| Crystal | Space group | Method | Remark | Result | expt. |
|---|---|---|---|---|---|
| SrSi2 (strontium disilicide) | P4/nmm, tetragonal | r²SCAN+D3(BJ) | - | calculated band gap 0.00 eV | SrSi2 (SrSi2 type, P4332): band gap 0.04 eV (thermal gap from carrier density at 180-300 K, Hall carrier density) |
| WTiN2 | P6_3/mmc, hexagonal | r²SCAN | - | density 11.01 g/cm³; cohesive energy 6.53 eV/atom; states at Fermi level 0.51 per eV per atom | - |
| RhSr4Sb | C2/c, monoclinic | r²SCAN | - | site moments (Rh) 0.09 μB | - |
| Ba4LiSb3O12 | Im-3m, cubic | r²SCAN | - | volume 14.0 Å³/atom | - |
| ordered HfTa0.5Nb0.5Ge | Immm, orthorhombic | r²SCAN | - | volume 18.2 Å³/atom | - |
| monoclinic Cu2SiS3 | - | r²SCAN | signs depend on the cell's orientation | ions' part of the Pockels coefficient (r21) 0.81 pm/V; ions' part of the Pockels coefficient (r62) 0.76 pm/V; ions' part of the Pockels coefficient (r42) -0.62 pm/V; ions' part of the Pockels coefficient (r11) -0.63 pm/V; ions' part of the Pockels coefficient (r23) -0.14 pm/V; ions' part of the Pockels coefficient (r31) 0.44 pm/V | - |
| Rb2CuCl4 (rubidium tetrachlorocuprate) | Cmce, orthorhombic | r²SCAN | - | lattice constant a 15.665 Å; lattice constant b 7.148 Å; lattice constant c 7.148 Å | a = 15.534, b = 7.197, c = 7.187 Å (diffraction, on the paper's own axes) |
| RhNi4Y | F-43m, cubic | r²SCAN | - | site moments (Y) -0.09 μB; site moments (Ni) 0.63 μB; site moments (Rh) 0.65 μB | - |